We ran Boltzmann equation in PET-MAD, on a structure that the potential relaxed and DFT didn't on CaHf2CoNiBiSb2 (space group No. 156) (temperature: 300) and found that its average phonon thermal conductivity at 300 K from Boltzmann transport with an ML potential is 2.21 W/mK, its lattice contribution to the thermal conductivity at 300 K, maximum over all directions (Boltzmann transport, machine-learnt potential) is 2.90 W/mK, its lattice thermal conductivity along the least conductive direction at 300 K (BTE, machine-learned potential) is 0.83 W/mK, its κph anisotropy ratio (max/min, 300 K, MLFF + BTE) is 3.49, its orientation-averaged phonon thermal conductivity at 300 K excluding phonon-isotope scattering (BTE with MLIP force constants) is 2.22 W/mK and its mean ratio of phonon linewidth to phonon frequency at 300 K from the Boltzmann equation with MLIP force constants is 1.30 %.
When Ba3GeO (space group Pm-3m) is calculated with HSE06 hybrid DFT, the theoretical band gap is 0.00 eV. In the lab, Ba3GeO (Pnma) shows an optical gap of 0.58 eV (at an unstated temperature, by diffuse reflectance, on a polycrystal).
We ran r2SCAN meta-GGA on Sc6Rh2Au (space group Immm) and found that its DOS at EF is 0.83 per eV per atom.
When ordered Ba0.5Ca0.5Au2 (space group No. 191) is calculated with r2SCAN meta-GGA, the shortest Au–Au bond length is 2.75 angstrom, the shortest Ca–Au distance is 3.19 angstrom and the shortest Ba–Au distance is 3.56 angstrom.
When matlockite-type BaClF (space group P4/nmm) is calculated with r2SCAN meta-GGA, the second-order elastic constant C11 is 77.0 GPa, the second-order elastic constant C12 is 26.0 GPa, the second-order elastic constant C13 is 37.4 GPa, the second-order elastic constant C33 is 65.2 GPa, the second-order elastic constant C44 is 21.1 GPa and the second-order elastic constant C66 is 24.4 GPa. Measurements on BaClF (P4/nmm) find a C11 of 71.9 GPa (sound velocities), a C12 of 28.2 GPa (sound velocities), a C13 of 31.9 GPa (sound velocities), a C33 of 65.6 GPa (sound velocities), a C44 of 20.4 GPa (sound velocities) and a C66 of 23.8 GPa (sound velocities).
We ran r2SCAN+SOC on valence-band holes in BaTa2O3(PO4)2 (space group No. 166) and found that its maximum power factor per unit relaxation time (PF/τ) at 300 K is 30 ×10¹⁰ W/(m K² s), its maximum power factor per unit relaxation time (PF/τ) at 600 K is 38 ×10¹⁰ W/(m K² s) and its maximum power factor per unit relaxation time (PF/τ) at 900 K is 41 ×10¹⁰ W/(m K² s).
When Y3ScS4 (space group Cmmm) is calculated with r2SCAN meta-GGA, the E_f is -2.21 eV atom⁻¹.
When Sr4LaFe4CrO15 (space group No. 8) is calculated with r2SCAN+U, the La 5d PDOS per atom integrated over occupied states is 1.1, the occupied La 5d band center relative to the valence band maximum is -2.90 eV, the La 4f PDOS per atom integrated over occupied states is 0.2, the occupied La 4f band center relative to the valence band maximum is -1.95 eV, the Fe 3d PDOS per atom integrated over occupied states is 5.6 and the occupied Fe 3d band center relative to the valence band maximum is -5.65 eV.